Calculated properties

formula, space group, functional, theoretical energy band gap [eV], measured
Ag2CdSiS4, "Pmn21, orthorhombic", evGW0, 2.56, "band gap = 2.56 eV (powder, diffuse reflectance)"